Calculated properties

With GGA-PBE, we obtain for niobium iridium silicide (NbIrSi) (space group Pnma) a crystal density of 11.55 g/cc, an E_hull (compound itself excluded from the hull) of -193 meV per atom, an atomization energy per atom of 7.16 eV per atom and a DOS at EF of 0.23 per eV per atom.
With r²SCAN, we obtain for lanthanum technetium oxide (La4Tc3O12) (space group R-3) a crystal density of 7.14 g/cc, an E_hull (compound itself excluded from the hull) of -5 meV per atom and an atomization energy per atom of 6.43 eV per atom.
With r²SCAN, we obtain for the Mo-W compound MoW3 (space group Fm-3m) a lowest zone-centre optic mode frequency (negative when imaginary) of 175.1 cm-1.
With r2SCAN+rVV10, we obtain for copper gallium iodide (CuGaI4) (space group I-4) a crystal density of 5.04 g/cc, an E_hull (compound itself excluded from the hull) of -27 meV per atom and an atomization energy per atom of 2.62 eV per atom.
With r²SCAN, we obtain for RbRh2P2 (space group I4/mmm) an intraband plasma energy at the r2SCAN level of 3.44 eV, a ρ(300 K) for 8 nm × 8 nm wire from r2SCAN of 27.2 μΩ-cm, a r2SCAN electron-phonon resistivity at 77 K in the Ziman approximation of 2.43 μΩ-cm, a r2SCAN phonon-limited TCR at room temperature of 0.391 % per K, a Drude relaxation time at room temperature of 20.4 fs and a resistivity ratio of the least conductive to the most conductive direction at the r2SCAN level of 20.75.
Calculations on LaScAs2 (space group P4/mmm) with GGA-PBEsol yield a crystal density of 5.627 g/cc, an average nearest-neighbour interatomic distance of 2.896 Å, a mean separation ⟨d⟩ between scandium and its 6 closest neighbors of 2.909 Å and a mean separation ⟨d⟩ between lanthanum and its 6 closest neighbors of 2.909 Å.
With HSE, we obtain for matlockite-type barium fluorochloride (space group P4/nmm) a V/N of 23.6 Å3/atom. In experiments on it, the volume is 23.56 Å³/atom (diffraction).
With r²SCAN, we obtain for PdCu3Zn4 (space group Im-3m) a photon-energy span of the optically clear window above the lowest-lying plasmon mode of 0.00 eV, a width of the energy window where the principal components of Re ε differ in sign of 0.00 eV, a chroma in the L*a*b* color space of 47, a CIE 1976 lightness (L*) of 94, a color coordinate a* of -11 and a color coordinate b* of 45.
Calculations on the neutral Al self-interstitial (Al_{i}) in dhcp aluminum (48-atom host supercell) with DFT-LDA (remark: doubtful) yield a DOS near EF (about ±0.4 eV) of 0.445 states/eV per atom.
With PBEsol+DMFT at 600 K with a fixed double counting, we obtain for the La-Co compound LaCo3 (space group P63/mmc) (double counting: fixed, kelvin: 600) a magnetic-ion character at the poorer band edge in DMFT, set to 0 if gapless or if a wide band determines the gap of 0.0 %.
Calculations on Mn2SbBr (space group R-3m) with HSE yield a calculated band gap of 1.11 eV.
Calculations on the (110) surface of TiRuO4 (space group I41md) (4.6 Å film) with GGA-PBEsol (remark: doubtful: the gap is so narrow that the bands may be crossed or inverted) yield a calculated smallest valence-to-conduction band gap at the same k-point of 0.036 eV.
Calculations on chromium oxybromide (space group Pmmn) with r2SCAN+rVV10 yield a crystal density of 4.73 g/cc, an E_hull (compound itself excluded from the hull) of 63 meV per atom and an atomization energy per atom of 4.49 eV per atom.
Calculations on scandium indium nitride (Sc2InN3) (space group I4/mmm) (+1.5% biaxial (001) strain at constant perpendicular cell length) with r2SCAN+rVV10 yield an effective mass of electrons of 0.35 mₑ.
Calculations on Rb2NbO2N (space group Cmce) with HSE yield a calculated band gap of 4.11 eV.
Calculations on barium zinc phosphide (BaZn2P2) (space group I4/mmm) with HSEsol yield a calculated band gap of 0.34 eV.
With PBEsol, with the gap widened to HSE06's, we obtain for cesium potassium antimonide (Cs2KSb) (space group F-43m) (carriers: electrons) an optical dielectric constant ε∞ with the gap opened to match HSE06 of 6.4 and a static dielectric constant with the band gap corrected to the HSE06 value of 17.8.
With HSE, we obtain for Al2AsSb (space group P-4m2) (-0.75% (001) biaxial strain) a calculated smallest valence-to-conduction band gap at the same k-point of 1.328 eV.
Calculations on CdAlSbS (space group R3m) with r2SCAN+rVV10 yield a crystal density of 4.51 g/cc, an E_hull (compound itself excluded from the hull) of 36 meV per atom and an atomization energy per atom of 3.29 eV per atom.
With GGA-PBE, we obtain for Fe2O3 (space group Cmc21) a max. atomic moment of 3.10 μB, a spontaneous magnetization of 0.00 T and a magnetic energy difference ΔE = E_other − EFM (lowest-energy other order) of -700 meV per magnetic atom. As measured, Fe2O3 (hematite, R-3c) has an ordered moment of 4.9 μB (for Fe, bulk). As measured, Fe2O3 (γ) has a saturation magnetisation of 0.52 T (298 K).
Calculations on double perovskite Sr2ScTaO6 (space group P21/c) with r²SCAN yield a crystal density of 6.30 g/cc, an E_hull (compound itself excluded from the hull) of -77 meV per atom and an atomization energy per atom of 6.76 eV per atom.
With GGA-PBEsol, we obtain for lithium fluoride (at p = 1.5 GPa) an a-axis lattice constant of 3.988 Å, a crystal density of 2.716 g/cc, an average nearest-neighbour interatomic distance of 1.994 Å, a minimum first-shell coordination distance d_min of F of 1.994 Å, a maximum distance from F to its first-shell neighbors of 1.994 Å and a volume strain εV of -1.899 %. Experiment gives LiF (Fm-3m) at ambient pressure a = 4.028 Å and a density of 2.639 g/cm³ (298 K, given as specific gravity).
Calculations on alpha-cesium chloride with GW (G0W0 from PBE) yield a calculated smallest valence-to-conduction band gap at the same k-point of 7.877 eV. In experiments on it, the band gap is 8.3 eV.
With GGA-PBEsol, we obtain for strontium magnesium antimonide (SrMg2Sb2) (space group P-3m1) (remark: without LO-TO splitting) an ω_max(Γ) of 238 cm-1.
Calculations on cesium iridium phosphide (CsIr2P2) (space group I4/mmm) with r²SCAN yield a crystal density of 8.55 g/cc, an atomization energy per atom of 5.11 eV per atom and a DOS at EF of 0.22 per eV per atom.
With r²SCAN, we obtain for lanthanum iron germanide (LaFe3Ge) (space group P4/nmm) a V/N of 17.7 Å3/atom.
Calculations on titanium monosilicide (space group Fm-3m) with r²SCAN (remark: doubtful) yield a room-temperature resistivity of 46.8 μΩ-cm. In the lab, TiSi (B27, Pnma) shows a resistivity of 61 μΩ cm.
With GGA-PBEsol, we obtain for barium monosilicide (space group Cmcm) (remark: doubtful) a room-temperature resistivity of 61.8 μΩ-cm.
With GGA-PBEsol, we obtain for GeSi7 (space group P3m1) a Debye characteristic temperature from elastic data of 562.0 K.
With r2SCAN+rVV10, we obtain for Cs4GeBr6 (space group R-3c) (spin-unpolarized) a crystal density of 4.07 g/cc and an atomization energy per atom of 3.13 eV per atom.
With PET-MAD-S 1.6 (machine-learned potential), we obtain for gamma-CuTi-type ZrAg a V/N of 20.1 Å3/atom. In the lab, it shows a volume of 19.85 Å³/atom (diffraction).
With HSE, we obtain for K2Sn(BO3)2 (space group R-3m) a calculated band gap of 4.31 eV.